hexagonal niobium diboride by rev-vdW-DF2 -> density of states within about 0.2 eV of the Fermi level 0.346 states/eV per atom, mean Fermi velocity 8.188 10⁵ m/s
TiMoN2 in P-6m2 by DFT-LDA -> theoretical band gap 0.00 eV
Li3Na3Sb2 in P-6m2, #187 by PET-OMAD-S (machine-learned potential) -> elastic Debye temperature 236.1 K
GeSi3 in P-4m2, #115, +3% shear strain between [110] and [001] by Tersoff (force field) -> energy relative to the unstrained cell 4.005 meV/atom, shear stress 2.082 GPa
Si7CGe6 in P1, #1 by GFN1-xTB (tight binding) -> density of states within about 0.4 eV of the Fermi level 0.074 states/eV per atom
ZrHfP2Cl2 in Pm, #6, sheet, 1 layer by PET-OMat-S+D3(BJ) (machine-learned potential) -> cleavage energy 0.37 J/m2
RhEu2H4 in I4/mmm, #139 by r2SCAN meta-GGA -> density 7.47 g/cm³, energy above competing phases 47 meV/atom, cohesive energy 3.34 eV/atom, states at Fermi level 0.83 per eV per atom
Au2BaH8 in I4/mmm, #139 by r2SCAN meta-GGA -> volume 15.0 Å³/atom
SnMo2Ti2C3 in P3m1, #156 by DFT (PBEsol) -> rise of pressure for each kelvin at fixed volume and 300 K by PBEsol 4.97 MPa/K
Hg3PtSrBa3 in R-3m, #166 by r²SCAN+rVV10 -> formation energy -0.59 eV/atom
fluorite-type cobalt disilicide in Fm-3m, #225, +1.5% uniaxial strain along [001] by PET-MAD-S 1.6 (machine-learned potential) -> lowest optical phonon at the zone centre (negative if imaginary) 287.4 cm⁻¹
In2SeS in Cm, sheet, 2 layers by PBE+D3(BJ) -> cleavage energy 0.31 J/m2
PtSiS in P21/c by r2SCAN meta-GGA -> magnetic moment 0.00 μB/atom
scheelite-type lead molybdate by HSE06@PBE -> theoretical band gap 3.82 eV
TaCo3Li2O8 in R-3m, #166, +2% uniaxial strain along [0001] by DFT (PBEsol) (remark: doubtful) -> theoretical smallest direct gap 0.784 eV
HgNa2I4 in P-42m, #111 by PET-OMat-S+D3(BJ) (machine-learned potential) (remark: doubtful: it relaxed to a cell whose proportions differ from the given one's by over 8%) -> elastic constant C11 23.27 GPa, elastic constant C12 7.28 GPa, elastic constant C13 6.26 GPa, elastic constant C33 8.35 GPa, elastic constant C44 0.14 GPa
MgLiBN2 in I-4m2, #119 by r2SCAN meta-GGA -> density 1.85 g/cm³, energy above competing phases -17 meV/atom, cohesive energy 4.89 eV/atom [observed: MgLiBN2 (tetragonal): density = 1.81 g/cm³ (X-ray density)]
Ti2CuAl in I4/mmm by EAM (force field) -> volume 16.1 Å³/atom
zinc oxide (ZnO), +2.25% biaxial strain in the (0001) plane by DFT-LDA -> volume 11.5 Å³/atom [observed: unstrained ZnO (P63mc): volume = 11.90 Å³/atom (298 K, diffraction)]
Au4Pb2SeS3 in C2, #5 by r²SCAN+rVV10 -> theoretical least direct gap 1.64 eV
Pb5Ti6O21Se2 in R-3m, #166 by HSE06 hybrid DFT -> theoretical least direct gap 3.00 eV, theoretical band gap with spin-orbit coupling 2.93 eV
SnZnSe2 in P-4m2 by DFT-LDA (remark: without LO-TO splitting) -> highest zone-center phonon 193 cm-1
Tl4GeS4 in Cc, #9 by HSE06 hybrid DFT -> theoretical least direct gap 2.50 eV
cubic CsGeBr3 in Pm-3m by DFT (PBEsol) (remark: doubtful) -> volume 32.6 Å³/atom